Q: What does r2SCAN+rVV10 give for lithium metaniobate [P2₁/m, No. 11]?
A: The energy of formation is -2.79 eV per atom.
When LiNbO3 (rhombohedral, R3c) is measured, the formation enthalpy is -1342 kJ/mol (powder, 298 K, oxide melt solution calorimetry with thermochemical cycle).

Q: What does GGA-PBE give for CoSr₂O₃Cl [P4/nmm, No. 129]?
A: The density is 4.68 g/cm³, the energy above competing phases is 26 meV/atom, the cohesive energy is 4.83 eV/atom and the states at Fermi level is 0.31 per eV per atom.